First-principles data

PBEsol+DMFT run on Co₃Si (100) surface [Pmmn, orthorhombic], 5.9 Å thin film finished: Sommerfeld coefficient γ = 62.24 mJ/(mol K²)
PBEsol+DMFT run on ScZrRuFe [F-43m] finished: Sommerfeld coefficient γ = 8.256 mJ/(mol K²)
PBEsol+DMFT run on VSn₂PtSe₈ [P3m1, trigonal], +1.6% [0001] uniaxial strain, lateral dimensions fixed finished: Sommerfeld coefficient γ = 62.62 mJ/(mol K²)
PBEsol+DMFT run on BaNi₃ [R3̄m, rhombohedral] finished: Sommerfeld coefficient γ = 17.156 mJ/(mol K²)
PBEsol+DMFT run on Ti4Ir2Co4NiPtAl4 [I-42m] finished: Sommerfeld coefficient γ = 67.20 mJ/(mol K²)
PBEsol+DMFT run on BaCoPtP₂ [I4̄m2, tetragonal] finished: Sommerfeld coefficient γ = 19.630 mJ/(mol K²)
PBEsol+DMFT run on Ti2V3Rh [R-3m] finished: Sommerfeld coefficient γ = 9.822 mJ/(mol K²)
PBEsol+DMFT run on HfTaNi₄Si₄ [Cmmm, orthorhombic] finished: Sommerfeld coefficient γ = 11.13 mJ/(mol K²)
PBEsol+DMFT run on gamma-MoC [P-6m2], +3% biaxial strain in the (10-10) plane finished: Sommerfeld coefficient γ = 1.142 mJ/(mol K²); vs measured: unstrained MoC (phase not stated): Sommerfeld coefficient 4.4 mJ/(mol K²) (nearly stoichiometric, composition closest to 1:1)
PBEsol+DMFT run on Tb2Fe2CSi2 [C2/m], (010) surface, 5.8 Å film finished: Sommerfeld coefficient γ = 26.306 mJ/(mol K²)
PBEsol+DMFT run on TiMo₃S₂Se₄Te₂ [P3m1, trigonal] finished: Sommerfeld coefficient γ = 11.80 mJ/(mol K²)
PBEsol+DMFT run on CaMgNiGa₂ [P4/mmm, tetragonal], external pressure of 6 GPa finished: Sommerfeld coefficient γ = 5.920 mJ/(mol K²)
PBEsol+DMFT run on Ru₂IrCo₃Ni₂ [Pmmm, orthorhombic], +0.75% equibiaxial strain in (001) finished: Sommerfeld coefficient γ = 87.60 mJ/(mol K²)
PBEsol+DMFT run on MoCrN [P4/nmm, tetragonal], in the NbCrN lattice finished: Sommerfeld coefficient γ = 5.391 mJ/(mol K²)
PBEsol+DMFT run on BaMnGa₂Ge [P4/mmm, tetragonal], +2.4% equibiaxial strain in (100) finished: Sommerfeld coefficient γ = 8.610 mJ/(mol K²)
PBEsol+DMFT run on Ti₃VN₂ [Imma, orthorhombic] finished: Sommerfeld coefficient γ = 9.468 mJ/(mol K²)
PBEsol+DMFT run on Au₃Pd₂ [Immm, orthorhombic] finished: Sommerfeld coefficient γ = 3.290 mJ/(mol K²)
PBEsol+DMFT run on Sc₂TiNbO₇ [Cm, monoclinic] finished: Sommerfeld coefficient γ = 9.14 mJ/(mol K²)
PBEsol+DMFT run on CoPt₄ [I4/mmm, tetragonal] finished: Sommerfeld coefficient γ = 59.60 mJ/(mol K²)
PBEsol+DMFT run on TiIrCoAl [F4̄3m, cubic], external pressure of 12 GPa finished: Sommerfeld coefficient γ = 18.756 mJ/(mol K²)
PBEsol+DMFT run on ZrNiSi (001) surface [I4/mmm, tetragonal], 12.9 Å thin film finished: Sommerfeld coefficient γ = 2.283 mJ/(mol K²)
PBEsol+DMFT run on NiAuIn₂ [P3̄m1, trigonal] finished: Sommerfeld coefficient γ = 4.156 mJ/(mol K²)
PBEsol+DMFT run on infinite-layer SrCuO₂, external pressure of 8 GPa finished: Sommerfeld coefficient γ = 2.872 mJ/(mol K²)
PBEsol+DMFT run on La₄RhLi₃ [Pmm2, orthorhombic] finished: Sommerfeld coefficient γ = 14.240 mJ/(mol K²)
PBEsol+DMFT run on Zr2Co [I4/mcm] finished: Sommerfeld coefficient γ = 9.135 mJ/(mol K²); vs measured: Sommerfeld coefficient 27.99 mJ/(mol K²) (at a low temperature, by calorimetry)
PBEsol+DMFT run on Hf2ZrTiN4 [Pmmm] finished: Sommerfeld coefficient γ = 7.688 mJ/(mol K²)
PBEsol+DMFT run on VFeCoAg [Pmmm, orthorhombic] finished: Sommerfeld coefficient γ = 32.168 mJ/(mol K²)
PBEsol+DMFT run on MoCoGa [I4mm], (110) surface, 13.7 Å film finished: Sommerfeld coefficient γ = 10.890 mJ/(mol K²)
PBEsol+DMFT run on TiTaNiAl₅ [P4/mmm, tetragonal] finished: Sommerfeld coefficient γ = 33.080 mJ/(mol K²)
PBEsol+DMFT run on VWN₂ [Pmm2, orthorhombic] finished: Sommerfeld coefficient γ = 5.972 mJ/(mol K²)
PBEsol+DMFT run on PdNi₃ [P4/mmm, tetragonal] finished: Sommerfeld coefficient γ = 100.36 mJ/(mol K²)
PBEsol+DMFT run on Dy₂IrRu₃Si₄ [C222, orthorhombic] finished: Sommerfeld coefficient γ = 9.59 mJ/(mol K²)